| Formula | Space group | Case | Theory | Result | lab value |
|---|---|---|---|---|---|
| rutile-type PdF₂ | - | - | HSE06 | calculated band gap 3.20 eV | - |
| Ag₂TeO₃ | P-3, no. 147 | - | GGA-PBE | calculated least direct gap 1.75 eV | - |
| ordered CdTe₀.₂₅S₀.₇₅ | P-43m, no. 215 | - | LDA | hole mass (harmonic mean over directions) 0.171 m_e | - |
| ordered GaTe₀.₅Se₀.₅ | P-3m1, no. 164 | 2D slab, 3-layer | PBE+D4 | cleavage energy 0.36 J/m2 | - |
| PbTh3Si4O16 | P1 | - | r²SCAN+rVV10 | density 7.30 g/cm³; cohesive energy 6.84 eV/atom | - |
| WNaO₂N | P4mm, no. 99 | - | r²SCAN | volume 12.5 Å³/atom | - |
| HgKF₃ | Pm-3m, no. 221 | - | r²SCAN | lowest optical vibration -72 cm⁻¹ | - |
| AuGdSi | P6₃/mmc, no. 194 | - | GGA-PBE | magnetic moment 2.36 μB/atom | - |
| LuSeI | Pmmn, no. 59 | - | r²SCAN+D4 | calculated band gap 2.55 eV | - |
| EuAsO4 | I41/amd | - | HSE06+D3 | magnetic moment 1.00 μB/atom | - |
| Rh₂KP₂ | I4/mmm, no. 139 | wavelength: 633, thickness: 10 | r²SCAN+rVV10, for the best-conducting or the mean polarisation | energy of the lowest plasmon for the best-conducting or the mean polarisation 14.24 eV | - |
| Au₂CuBaTe₃ | P2₁/m, no. 11 | - | r²SCAN | volume 31.6 Å³/atom | - |
| ε-FeO(OH) | Pmn21 | - | HSE06 | calculated band gap 3.25 eV | - |
| NaV2O5 | Pmmn | - | r²SCAN+U | density 3.50 g/cm³; energy above competing phases -8 meV/atom | NaV2O5 (α', Pmn21): density 3.47 g/cm³ (X-ray density from lattice constants) |
| lonsdaleite Si | - | - | GGA-PBE | calculated band gap 0.45 eV | band gap 1.2 eV (4-layer polytype, optical transmission) |
| Sn₄Ca₃Te₇ | R3, no. 146 | - | r²SCAN+rVV10 | density-of-states mass of the electrons 1.61 mₑ; electron mass in the lightest direction 0.26 mₑ; electron mass in the heaviest direction 0.43 mₑ; electrons' distance to the next band at their edge 0.23 eV; density-of-states mass of the holes 0.65 mₑ; hole mass in the lightest direction 0.27 mₑ | - |